When the (11-20) face of RaBON (space group R3c, rhombohedral) is calculated with band alignment in G0W0 (on r2SCAN's bands), the G0W0 ionization potential of the most stable surface is 3.36 eV and the surface electron affinity from one-shot GW is -0.81 eV. We ran DFT-PBEsol on a C dopant on an O site (site 4 of 5) in triclinic CaGe2O5 (5% C) (remark: doubtful: two programs disagree under PBEsol) and found that its largest atomic spin magnetic moment is 0.999 μB. We ran SCAN on monoclinic CrS and found that its atomic volume is 16.8 Å³/atom. In experiments on CrS (P63/mmc), the volume is 14.81 Å³/atom (diffraction). When W2RhB2 (space group Immm, orthorhombic) is calculated with DFT-r2SCAN, the product of resistivity and electron mean free path along the least favourable axis is 21.5 ×10⁻¹⁶ Ω m². When Sr2ScGaSe5 (space group Cmc2_1, orthorhombic) (at 600 K) is calculated with r2SCAN+rVV10, the lattice contribution to the thermal conductivity along a within one grain of size 100 nm is 1.7 W m-1 K-1, the lattice thermal conductivity along the b axis within a single 100 nm grain is 0.54 W m-1 K-1 and the c-axis lattice thermal conductivity of a single 100 nm grain is 0.72 W m-1 K-1. When Sn4AsTeSe2 (space group P2/m) is calculated with r2SCAN+rVV10, the hyperbolic bandwidth is 0.00 eV and the interband ε_2 averaged over 800–2500 nm is 15. When Ba3Nb2O7 (space group I4/mmm, tetragonal) is calculated with DFT-r2SCAN, the electron-phonon interaction constant λ_el-ph is 0.20, the relative contribution of the three lowest phonon branches to λ is 7 %, the superconducting transition temperature is 0.00 K, the anisotropic superconducting transition temperature is 0.00 K, the γ (with electron-phonon mass enhancement) is 7.6 mJ/(K² mol of formula units) and the density of states at the Fermi level for both spins is 0.22 per eV per atom. When NbSn2 (space group Fddd) is calculated with DFT-r2SCAN, the maximum phonon energy is 30 meV. We ran DFT-PBEsol on Sc6NiRu2Ir3 (space group C2/m, monoclinic) (+3% uniaxial strain along [010]) and found that its minimum optical phonon frequency ω_min at the Γ point (imaginary modes negative) is 103.3 1/cm. When CaMg2SbAs (space group P3m1, trigonal) is calculated with HSE06 with spin–orbit coupling, the Seebeck coefficient at zero doping and T = 900 K is -237 μV/K. We ran DFT-r2SCAN on Ho(TeO3)Cl (space group Pnma, orthorhombic) (at 300 K) and found that its median group velocity v_g of the heat carriers in the most thermally resistive direction is 1.2 km/s and its median lifetime of the phonons responsible for heat conduction along the hardest heat-flow direction is 7.9 ps. When C10H12N2 (space group Cc, monoclinic) is calculated with r2SCAN with spin–orbit coupling, the VB spin splitting is 0.00 meV and the conduction-band spin splitting Δ_c is 0.00 meV.